{"formula": "Ca2CuO3 (dicalcium cuprate)", "sg": "Immm, no. 71", "xc": "DFT-r2SCAN", "principal EFG component Vzz at the Ca site [×10²¹ V/m²]": -0.87, "asymmetry parameter η of the Ca EFG tensor": 0.04, "absolute value of eQV_zz/h at the calcium nucleus [MHz]": 0.860, "highest nuclear quadrupole resonance frequency of calcium [MHz]": 0.184, "principal EFG component Vzz at the Cu site [×10²¹ V/m²]": 2.36, "asymmetry parameter η of the Cu EFG tensor": 0.09}
{"formula": "ZrAl5", "sg": "Cmmm", "xc": "DFT-r2SCAN", "principal EFG component Vzz at the Zr site [×10²¹ V/m²]": -0.54, "asymmetry parameter η of the Zr EFG tensor": 0.22, "absolute value of eQV_zz/h at the zirconium nucleus [MHz]": 2.30, "highest nuclear quadrupole resonance frequency of zirconium [MHz]": 0.683}
{"formula": "GaGeSe3", "sg": "P-31m, no. 162", "xc": "r2SCAN+rVV10", "principal EFG component Vzz at the Ga site [×10²¹ V/m²]": -0.58, "asymmetry parameter η of the Ga EFG tensor": 0.00, "absolute value of eQV_zz/h at the gallium nucleus [MHz]": 2.42, "highest nuclear quadrupole resonance frequency of gallium [MHz]": 1.21, "principal EFG component Vzz at the Ge site [×10²¹ V/m²]": -7.16, "asymmetry parameter η of the Ge EFG tensor": 0.00}
{"formula": "LiCd2IO6", "sg": "R-3, no. 148", "xc": "DFT-r2SCAN", "principal EFG component Vzz at the Li site [×10²¹ V/m²]": -0.006, "asymmetry parameter η of the Li EFG tensor": 0.00, "absolute value of eQV_zz/h at the lithium nucleus [MHz]": 0.0061, "highest nuclear quadrupole resonance frequency of lithium [MHz]": 0.0031, "principal EFG component Vzz at the Cd site [×10²¹ V/m²]": 14.2, "asymmetry parameter η of the Cd EFG tensor": 0.00}
{"formula": "Ba2ScInTe5", "sg": "Cmc21", "xc": "r2SCAN+rVV10", "principal EFG component Vzz at the Sc site [×10²¹ V/m²]": 0.88, "asymmetry parameter η of the Sc EFG tensor": 0.36, "absolute value of eQV_zz/h at the scandium nucleus [MHz]": 4.69, "highest nuclear quadrupole resonance frequency of scandium [MHz]": 0.992, "principal EFG component Vzz at the In site [×10²¹ V/m²]": 8.62, "asymmetry parameter η of the In EFG tensor": 0.86}
{"formula": "Mg2SiO4 (dimagnesium silicate)", "sg": "Fd-3m, no. 227", "xc": "DFT-r2SCAN", "principal EFG component Vzz at the Mg site [×10²¹ V/m²]": 1.35, "asymmetry parameter η of the Mg EFG tensor": 0.00, "absolute value of eQV_zz/h at the magnesium nucleus [MHz]": 6.47, "highest nuclear quadrupole resonance frequency of magnesium [MHz]": 1.94, "principal EFG component Vzz at the Si site [×10²¹ V/m²]": 0.00, "principal EFG component Vzz at the O site [×10²¹ V/m²]": 8.36, "lab value": "Mg2SiO4 (Pnma): quadrupole coupling = 4.996 MHz (for Mg, for ²⁵Mg, the larger of two sites' couplings, by nuclear magnetic resonance, on a single crystal)"}
{"formula": "Li2Tl(CO3)(PO4)", "sg": "P21/m", "xc": "DFT-r2SCAN", "principal EFG component Vzz at the C site [×10²¹ V/m²]": 3.27, "asymmetry parameter η of the C EFG tensor": 0.37, "principal EFG component Vzz at the P site [×10²¹ V/m²]": 0.63, "asymmetry parameter η of the P EFG tensor": 0.65}
{"formula": "Ba2In2Ga", "sg": "C2/m, no. 12", "xc": "DFT-r2SCAN", "principal EFG component Vzz at the Ga site [×10²¹ V/m²]": 4.20, "asymmetry parameter η of the Ga EFG tensor": 0.47, "absolute value of eQV_zz/h at the gallium nucleus [MHz]": 17.4, "highest nuclear quadrupole resonance frequency of gallium [MHz]": 8.99}
{"formula": "CuFeF6", "sg": "R-3, no. 148", "xc": "r2SCAN+U", "principal EFG component Vzz at the F site [×10²¹ V/m²]": 16.6, "asymmetry parameter η of the F EFG tensor": 0.20}
{"formula": "Na3Sc2NpS6", "sg": "C2/m, no. 12", "xc": "DFT-r2SCAN", "principal EFG component Vzz at the Sc site [×10²¹ V/m²]": 0.24, "asymmetry parameter η of the Sc EFG tensor": 0.15, "absolute value of eQV_zz/h at the scandium nucleus [MHz]": 1.25, "highest nuclear quadrupole resonance frequency of scandium [MHz]": 0.268}
{"formula": "Na2LiY3Se6", "sg": "C2/m", "xc": "r2SCAN+rVV10", "principal EFG component Vzz at the Na site [×10²¹ V/m²]": -0.013, "asymmetry parameter η of the Na EFG tensor": 0.61, "absolute value of eQV_zz/h at the sodium nucleus [MHz]": 0.033, "highest nuclear quadrupole resonance frequency of sodium [MHz]": 0.017, "principal EFG component Vzz at the Li site [×10²¹ V/m²]": 0.00}
{"formula": "Ba8Pd2Cu", "sg": "C2/m", "xc": "r2SCAN+rVV10", "principal EFG component Vzz at the Pd site [×10²¹ V/m²]": 7.60, "asymmetry parameter η of the Pd EFG tensor": 0.55, "absolute value of eQV_zz/h at the palladium nucleus [MHz]": 121, "highest nuclear quadrupole resonance frequency of palladium [MHz]": 34.6, "principal EFG component Vzz at the Cu site [×10²¹ V/m²]": -4.52, "asymmetry parameter η of the Cu EFG tensor": 0.24}
{"formula": "Ba2UO2(PO4)2", "sg": "C2/m", "xc": "DFT-r2SCAN", "principal EFG component Vzz at the Ba site [×10²¹ V/m²]": 7.71, "asymmetry parameter η of the Ba EFG tensor": 0.13, "absolute value of eQV_zz/h at the barium nucleus [MHz]": 44.0, "highest nuclear quadrupole resonance frequency of barium [MHz]": 22.1, "principal EFG component Vzz at the U site [×10²¹ V/m²]": 92.8, "asymmetry parameter η of the U EFG tensor": 0.65}
{"formula": "Dy2OSeF2", "sg": "P6_3/m, no. 176", "xc": "DFT-r2SCAN", "principal EFG component Vzz at the O site [×10²¹ V/m²]": 1.33, "asymmetry parameter η of the O EFG tensor": 0.14, "absolute value of eQV_zz/h at the oxygen nucleus [MHz]": 0.825, "highest nuclear quadrupole resonance frequency of oxygen [MHz]": 0.246, "principal EFG component Vzz at the Se site [×10²¹ V/m²]": -5.14, "asymmetry parameter η of the Se EFG tensor": 0.53}
{"formula": "Mg2ZnTe3", "sg": "Cc", "xc": "r2SCAN+rVV10", "principal EFG component Vzz at the Zn site [×10²¹ V/m²]": -0.35, "asymmetry parameter η of the Zn EFG tensor": 0.21, "absolute value of eQV_zz/h at the zinc nucleus [MHz]": 1.02, "highest nuclear quadrupole resonance frequency of zinc [MHz]": 0.303}
{"formula": "EuRhSi3", "sg": "I4mm, no. 107", "xc": "DFT-r2SCAN", "principal EFG component Vzz at the Eu site [×10²¹ V/m²]": 3.86, "asymmetry parameter η of the Eu EFG tensor": 0.00, "absolute value of eQV_zz/h at the europium nucleus [MHz]": 84.3, "highest nuclear quadrupole resonance frequency of europium [MHz]": 25.3, "principal EFG component Vzz at the Rh site [×10²¹ V/m²]": -3.08, "asymmetry parameter η of the Rh EFG tensor": 0.00}
{"formula": "SrSnO3 (strontium tin oxide)", "sg": "P2_1/m, no. 11", "xc": "DFT-r2SCAN", "principal EFG component Vzz at the Sr site [×10²¹ V/m²]": 4.25, "asymmetry parameter η of the Sr EFG tensor": 0.89, "absolute value of eQV_zz/h at the strontium nucleus [MHz]": 31.3, "highest nuclear quadrupole resonance frequency of strontium [MHz]": 4.87, "principal EFG component Vzz at the Sn site [×10²¹ V/m²]": -24.3, "asymmetry parameter η of the Sn EFG tensor": 0.01, "lab value": "SrSnO3 (Pnma): field gradient asymmetry = 0.73 (for Sr, by nuclear magnetic resonance), quadrupole coupling = 31.6 MHz (for Sr, for ⁸⁷Sr, by nuclear magnetic resonance)"}
{"formula": "CdBiSb", "sg": "C2/m, no. 12", "xc": "r2SCAN+rVV10", "principal EFG component Vzz at the Cd site [×10²¹ V/m²]": 9.53, "asymmetry parameter η of the Cd EFG tensor": 0.37, "principal EFG component Vzz at the Bi site [×10²¹ V/m²]": 18.7, "asymmetry parameter η of the Bi EFG tensor": 0.47, "absolute value of eQV_zz/h at the bismuth nucleus [MHz]": 191, "highest nuclear quadrupole resonance frequency of bismuth [MHz]": 31.2}
{"formula": "Cs2Rb3NpO6", "sg": "C2/m, no. 12", "xc": "DFT-r2SCAN", "principal EFG component Vzz at the Cs site [×10²¹ V/m²]": 19.3, "asymmetry parameter η of the Cs EFG tensor": 0.10, "absolute value of eQV_zz/h at the cesium nucleus [MHz]": 1.60, "highest nuclear quadrupole resonance frequency of cesium [MHz]": 0.343, "principal EFG component Vzz at the Np site [×10²¹ V/m²]": -5.69, "asymmetry parameter η of the Np EFG tensor": 0.08}
{"formula": "Sr2Pd2Sn", "sg": "Fdd2, no. 43", "xc": "DFT-r2SCAN", "principal EFG component Vzz at the Sr site [×10²¹ V/m²]": -5.55, "asymmetry parameter η of the Sr EFG tensor": 0.55, "absolute value of eQV_zz/h at the strontium nucleus [MHz]": 41.0, "highest nuclear quadrupole resonance frequency of strontium [MHz]": 6.66, "principal EFG component Vzz at the Pd site [×10²¹ V/m²]": -11.7, "asymmetry parameter η of the Pd EFG tensor": 0.74}
{"formula": "SrHgAl", "sg": "Imm2", "xc": "DFT-r2SCAN", "principal EFG component Vzz at the Al site [×10²¹ V/m²]": 0.60, "asymmetry parameter η of the Al EFG tensor": 0.40, "absolute value of eQV_zz/h at the aluminum nucleus [MHz]": 2.13, "highest nuclear quadrupole resonance frequency of aluminum [MHz]": 0.619}
{"formula": "YIn2Sn2", "sg": "Cmcm", "xc": "DFT-r2SCAN", "principal EFG component Vzz at the Y site [×10²¹ V/m²]": 3.59, "asymmetry parameter η of the Y EFG tensor": 0.06}
{"formula": "ordered ZnGa0.5Al1.5", "sg": "P6_3/mmc, no. 194", "xc": "DFT-r2SCAN", "principal EFG component Vzz at the Zn site [×10²¹ V/m²]": -2.23, "asymmetry parameter η of the Zn EFG tensor": 0.00, "absolute value of eQV_zz/h at the zinc nucleus [MHz]": 6.57, "highest nuclear quadrupole resonance frequency of zinc [MHz]": 1.97, "principal EFG component Vzz at the Ga site [×10²¹ V/m²]": -2.81, "asymmetry parameter η of the Ga EFG tensor": 0.00}
{"formula": "W6Mo5Mn", "sg": "P-1", "xc": "DFT-r2SCAN", "principal EFG component Vzz at the Mn site [×10²¹ V/m²]": -0.63, "asymmetry parameter η of the Mn EFG tensor": 0.83, "absolute value of eQV_zz/h at the manganese nucleus [MHz]": 5.02, "highest nuclear quadrupole resonance frequency of manganese [MHz]": 1.36}